Simulation summary

According to r²SCAN, Na2MoO2F4 in P2_1/c, No. 14 has a B_0 of 27 GPa. At the r2SCAN+U+rVV10 level, MoSeCl3 in C2/c, No. 15 shows a maximum local spin magnetic moment μ_spin within a sphere of 1.49 μB and an energy of the most stable non-altermagnetic spin configuration with respect to the most stable altermagnetic one of -2.9 meV per magnetic atom. According to r²SCAN, CaScBO4 in P2_1/m, No. 11 has an effective electron mass at 4° to the a* axis of 5.6 m₀ and a m_e* perpendicular to that axis of 1.1 m₀. According to HSE06 + SOC, electrons as charge carriers in SrSeO3 in P2_1/m, No. 11 has a maximum PF/τ at 300 K of 11 ×10¹⁰ W/(m K² s), a maximum PF/τ at 600 K of 25 ×10¹⁰ W/(m K² s) and a maximum PF/τ at 900 K of 35 ×10¹⁰ W/(m K² s). According to SOGGA, delta-MoN in P63mc (at 20 GPa) has a DOS within ~0.4 eV of E_F of 0.385 states/eV per atom. According to r2SCAN+D3(BJ), TcF6 in R-3, No. 148 has a mass density of 3.738 g/cm^3, a mean nearest-neighbour distance of 1.825 angstrom, a d_min(Tc–first shell) of 1.825 angstrom and a longest Tc–neighbour distance in the first coordination sphere of 1.825 angstrom. Measurements on TcF6 (Im-3m) find a density of 3 g/cm³. According to GGA-PBEsol, Cs2Te in Fm-3m, No. 225 has a lowest q = 0 optical phonon frequency ν_opt (minus sign if imaginary) of 52.80 cm⁻¹. According to r2SCAN+rVV10, C15H20Cl2NRh in P2_1/m, No. 11 has a mean atoms-in-molecules (AIM) basin volume for N of 11.8 Å^3, a mean atoms-in-molecules (AIM) basin volume for H of 6.4 Å^3, a mean atoms-in-molecules (AIM) basin volume for Rh of 14.5 Å^3, a mean atoms-in-molecules (AIM) basin volume for C of 9.8 Å^3 and a mean atoms-in-molecules (AIM) basin volume for Cl of 31.9 Å^3. According to r²SCAN, Sc3Mg2Cu3 in Immm, No. 71 has a principal EFG component V_zz at the Mg site of -0.85 ×10²¹ V/m², a η_Q(Mg) of 0.00, a magnitude of the Mg quadrupole coupling constant of 4.09 MHz and a position of the highest-frequency peak in the magnesium NQR spectrum of 1.23 MHz. At the r2SCAN+rVV10 with HSE06 band edges level, rhombohedral B (11-20) with a cubic In2O3 (110) overlayer shows a valence band offset (In2O3 relative to B) of -2.86 eV and a conduction band offset (In2O3 relative to B) of -2.31 eV. According to HSE06+D3, AlSbSe in P2_1/m, No. 11 (constrained to the AlBiSe lattice) has a computed band-gap energy of 1.93 eV. According to PET-OMat-S (machine-learned potential), Ta2Nb2MoP5 in P-6m2, No. 187 (remark: without LO-TO splitting) has a maximum zone-center phonon frequency (no LO-TO splitting) of 416 cm⁻¹. According to r2SCAN+rVV10, RbGeBrF2 in P21/m has a computed smallest direct gap of 4.12 eV. According to r²SCAN, tetragonal SrHfO3 in I4/mcm has a principal EFG component V_zz at the Sr site of -6.70 ×10²¹ V/m², a η_Q(Sr) of 0.00, a magnitude of the Sr quadrupole coupling constant of 49.4 MHz, a position of the highest-frequency peak in the strontium NQR spectrum of 8.23 MHz, a principal EFG component V_zz at the Hf site of -0.012 ×10²¹ V/m² and a η_Q(Hf) of 0.00. According to HSE, Cu2CdSiSe3S in Cm has a static dielectric constant of 9.5. At the r2SCAN+rVV10 level, the (100) surface of (S4)(S6)(As4O6)2 in Cm shows a γ_surf of 0.14 J m⁻². According to HSE, VCo3S4 in P-43m, No. 215 (remark: without LO-TO splitting) has a maximum zone-center phonon frequency (no LO-TO splitting) of 483 cm⁻¹. At the r2SCAN+U level, NaLiFe2Si4O12 in C2 shows a magnitude of the Li quadrupole coupling constant of 0.067 MHz and a position of the highest-frequency peak in the lithium NQR spectrum of 0.034 MHz. At the r²SCAN level, hexagonal Al4SiC4 ((0001) in-plane biaxial strain of -0.75%) shows a ΔE vs. the undeformed cell of 1.954 meV atom⁻¹ and a ⟨σ_∥⟩ (tension positive) of -3.786 GPa. According to r2SCAN+U, Am2ZrTiO6 in I4/m has a magnetic moment of 1.40 Bohr magnetons per atom. According to r²SCAN, Mg2Co3Ni in R-3m, No. 166 has a B_0 of 123 GPa. According to r²SCAN, Sn3Si3C8 in R3m has a formation energy from the elements of 0.67 eV per atom. According to r²SCAN, Au4ZnGa2 in R-3m, No. 166 has an average volume per atom of 17.4 Å^3/atom. According to HSE, CeThO4 in P4/mmm, No. 123 has a computed smallest direct gap of 3.37 eV. According to r2SCAN+D3(BJ)-ATM, Cd2GeSiN4 in I-4, No. 82 has an average volume per atom of 12.3 Å^3/atom. According to r²SCAN, Ti3RhC2 in P6_3/mmc, No. 194 has an elastic shear modulus of 95.9 GPa, a modulus of elasticity of 251 GPa, a Poisson's ratio σ of 0.31, a mass density of 6.32 g/cm^3, a bulk modulus of elasticity of 221 GPa and a universal anisotropy index (5G_V/G_R + K_V/K_R − 6) of 1.1. According to HISS, a (10-10) film of Y3Rh2Au3 (about 12 Å thick (on the ordered crystal's own axes), with Pd for the outermost Rh) has a computed band-gap energy of 0.00 eV. At the GGA-PBEsol level, InGaAl2Sb4 in Cm, No. 8 shows a lowest q = 0 optical phonon frequency ν_opt (minus sign if imaginary) of 36.69 cm⁻¹. According to r2SCAN+rVV10 with HSE06 band edges, a Se antisite on the Cd site (SeCd) in ordered CdSe0.2S0.8 in R3m, No. 160 (crystallographic site 3a located at 0, 0, 0.8) (remark: further charges may be stable) has a FWHM at 300 K of the luminescence from electron capture by a centre of charge +1 of 0.43 eV. According to r²SCAN, Li2ZnSn in Fm-3m, No. 225 has an average volume per atom of 16.7 Å^3/atom. Experiment gives it a volume of 18.38 Å³/atom (diffraction). According to GGA-PBEsol, Mo substituting for Bi in Ba2BiTaO6 in R-3 (1 in 4) has a substitution energy E_sub of -0.60 eV. According to GW (G₀W₀@r2SCAN), Y4N2S3 in C2/m, No. 12 has a computed smallest direct gap of 2.75 eV, a quasiparticle residue at the top of the valence band of 0.76, a spectral weight of the quasiparticle peak at the CBM of 0.80, a computed SOC-corrected band gap of 2.69 eV and a computed direct band gap with SOC of 2.75 eV.